Simulation summary

crystal	space group	case	theory	result	lab value
Zn₅Ga	Cmmm	-	r²SCAN	lightness in the CIE L*a*b* color space 93; a* value 6; yellowness (b*) 2; colour coordinate C* (CIELAB) 6	-
Cs₂VF₄	I4/mmm	-	GGA-PBEsol	average volume per atom 18.5 Å³/atom	-
InAl₃AsBi₃	Amm2	-	r²SCAN+D3(BJ)	average volume per atom 30.7 Å³/atom	-
Y₂AgAuO₄	P-6m2	-	r²SCAN	stiffness coefficient c11 179 GPa; stiffness coefficient c12 64.9 GPa; stiffness coefficient c13 87.9 GPa; stiffness coefficient c33 276 GPa; stiffness coefficient c44 8.5 GPa	-
CoNiZn2	P4/mmm	-	r²SCAN	Weiss constant θ -476 K	-
BaMoOF₄	Pbcm	-	r²SCAN+U	hull distance 0.0 meV/atom; density ρ 5.17 g/cc	-
InAlPSb	Pmm2	P = 1 GPa	GGA-PBEsol	minimum optical phonon frequency ω_min at the Γ point (imaginary modes negative) 61.04 cm^-1; average κ_L at 300 K 17.38 W/m·K; directionally averaged lattice thermal conductivity at 300 K without isotope scattering 17.50 W/m·K	-
ordered Mg₀.₅Hg₀.₅Te	I-42d	temperature: 300	r²SCAN	highest principal lattice thermal conductivity (LTC) at 300 K from an r2SCAN phonon BTE calculation 0.82 W/m·K; directionally averaged lattice thermal conductivity κ_l at 300 K for a monoisotopic composition (Peierls–Boltzmann equation, r2SCAN) 0.81 W/m·K; four-phonon contribution to the total scattering rate of heat-carrying phonons at 300 K (BTE, r2SCAN) 31.3 %; thermal-conductivity-weighted median phonon mean free path at 300 K from r2SCAN BTE calculations 53.4 nm; lattice thermal conductivity along the a axis at 300 K from the Boltzmann transport equation with r2SCAN 0.80 W/m·K; lattice thermal conductivity along the b axis at 300 K (BTE, r2SCAN) 0.80 W/m·K	-
Zr₂Ti₂Co₂In₅	P2/m	-	r²SCAN	stiffness coefficient c11 180 GPa; stiffness coefficient c12 54.6 GPa; stiffness coefficient c13 60.0 GPa; stiffness coefficient c22 176 GPa; stiffness coefficient c23 62.4 GPa; stiffness coefficient c33 191 GPa	-
Ag₂CoBr₄	I-42m	-	r²SCAN+U+rVV10 shifted to the HSE06 gap	threshold energy for direct absorption of 1 per micrometer 3.44 eV; theoretical absorption onset relative to the band gap 0.27 eV; threshold energy for direct absorption of 10 per micrometer 3.76 eV; linear absorption coefficient (direct transitions, 589 nm) 0.00 per μm; photovoltaic efficiency limit of a 0.5 μm film from direct optical transitions 1.5 %	-
LiBa₃Sc₂InAs₂O₅	I-4m2	light: sun, lifetime: 1, gap: HSE06, bands: semilocal	a photovoltaic cell's simulation (drift-diffusion, with HSE06's gap and AMSET on r²SCAN's bands)	PCE under solar illumination 15.7 %; open-circuit voltage under solar illumination 1.09 V; short-circuit photocurrent normalised to incident solar power 176 mA/W; FF under sunlight 81 %	-
FeAl	Imma	-	r²SCAN	theoretical band gap 0.00 eV	FeAl (Pm-3m): band gap 0 eV (metallic, no gap)